Computed values

crystal  space group  case  method  remark  result  lab value
rhombohedral YAlF6 (yttrium aluminum fluoride)  R-3  -  r2SCAN meta-GGA  -  formation energy -4.14 eV/atom  -
trigonal B2Hf4O  P-3m1  -  r2SCAN meta-GGA  -  volume 14.0 Å³/atom  -
trigonal Th2CH3  P-3m1  -  phonons alone in r2SCAN, at 300 K  -  mean free path of electrons at 300 K in r2SCAN 2.8 nm  -
wurtzite GaP  -  -  r2SCAN meta-GGA  -  volume 20.2 Å³/atom  GaP (F-43m): volume 20.24 Å³/atom (diffraction)
tetragonal YScIn2N4 (yttrium scandium indium nitride)  P4mm  -  DFT-LDA  -  volume 12.4 Å³/atom  -
antifluorite Na2Te  -  under 6 GPa pressure  HSE06 hybrid DFT  -  theoretical smallest direct gap 3.508 eV  -
Ti2MoAl5  P4/mmm  -  DFT (PBEsol)  doubtful: the average over energy may be far from the value at the Fermi level itself, and can even change the other way  density of states within about 0.2 eV of the Fermi level 0.558 states/eV per atom  -
CdI2-type GeI2  P-3m1  -  rev-vdW-DF2  -  theoretical band gap 1.89 eV  band gap 2.59 eV (optical measurement)
orthorhombic ordered Hf0.5Ti0.5Si2  F222  Mg replacing Ti, 1/6 substitution  RPBE  doubtful: it includes the strain energy of another functional's geometry  substitution energy 2.59 eV  -
tetragonal BGd2NaS5  I4/mcm  -  DFT (PBE)  -  magnetic moment 0.00 μB/atom  -
rock-salt CaSe  -  -  DFT (PBEsol)  -  volume 25.4 Å³/atom  -
tetragonal Pd5AgTe2 (palladium silver telluride)  I4/mmm  (001) surface plane  r2SCAN meta-GGA  -  adsorption energy of O by r2SCAN 2.31 eV; adsorption energy of OOH by r2SCAN 4.51 eV; adsorption energy of O less that of OOH by r2SCAN -2.19 eV  -
tetragonal ThCuSnSb (thorium copper tin antimonide)  P4/nmm  -  r2SCAN meta-GGA  -  density 9.22 g/cm³; energy above competing phases 22 meV/atom; cohesive energy 4.49 eV/atom; states at Fermi level 0.14 per eV per atom  -
NbWS2Se2  P3m1  -2.4% biaxial strain in the (0001) plane, other dimensions held  PBE+D3(BJ)  -  density of states within about 0.2 eV of the Fermi level 0.456 states/eV per atom; energy relative to the unstrained cell 18.01 meV/atom; mean in-plane stress, positive in tension -6.380 GPa  -
tetragonal Li2ZnBe2Se4 (lithium zinc beryllium selenide)  I-42m  -  r2SCANh  -  theoretical least direct gap 3.08 eV; density 4.15 g/cm³; energy above competing phases 219 meV/atom  -
Se  P3121  neutral H interstitial, 27-atom cell  PBE+D3(BJ)  -  largest shift of a host atom 0.391 Å  -
tetragonal BFO  I4mm  -  r2SCAN0  -  theoretical least direct gap 10.10 eV; density 0.47 g/cm³; energy above competing phases 49 meV/atom  -
hexagonal intermetallic ThRhBi  P6_3mc  -  r2SCAN+rVV10  -  magnetic moment 0.00 μB/atom  -
CuMnF4  P2/c  -  r2SCAN+U  -  magnetisation 0.65 T  -
InBr  Cmcm  -  r2SCAN+rVV10  -  density 5.20 g/cm³; cohesive energy 2.81 eV/atom  density 4.96 g/cm³ (orthorhombic, 298 K)
NaMoS2  P-1  -  r2SCAN meta-GGA  -  magnetic moment 0.00 μB/atom  -
trigonal LiBeScN2 (lithium beryllium scandium nitride)  P3m1  -  r2SCAN meta-GGA  -  magnetic moment 0.00 μB/atom  -
CuIrS3  Cmc21  -  r2SCAN meta-GGA  -  formation energy -0.47 eV/atom  -
cubic intermetallic LaIn3  Pm-3m  -  DFT (PBE)  -  lowest optical phonon at the zone centre (negative if imaginary) 71.56 cm⁻¹  -